1. LiZrCo4 (space group F-43m): GGA-PBE D_calc 7.10 g/cm³, ΔE vs. competing phases 26 meV/atom, cohesive energy of the solid 4.81 eV atom⁻¹, density of states at the Fermi level 1.44 per eV per atom
2. WC-type niobium(III) nitride: GGA-PBEsol (remark: doubtful) Drude plasma energy ħω_p along the c axis 1.401 eV [experiment: NbN (Fm-3m): plasma energy 8.89 eV (film, Drude-Lorentz fit to a published dielectric function)]
3. YIrSi (space group Pnma): r²SCAN net magnetization 0.00 Bohr magnetons per atom
4. Au (gold): r2SCAN+rVV10 volume per atom 17.2 Å³/atom [experiment: volume 16.96 Å³/atom (diffraction)]